DFT results

Li<sub>2</sub>PbGeS<sub>4</sub> (space group I-42m)
functional: HSE06
calculated band gap: 3.06 eV
experimental value: optical gap 2.41 eV (reported as an indirect gap, at an unstated temperature)

AgIn<sub>3</sub>Se<sub>5</sub> (space group P1)
functional: HSE06
calculated band gap: 1.37 eV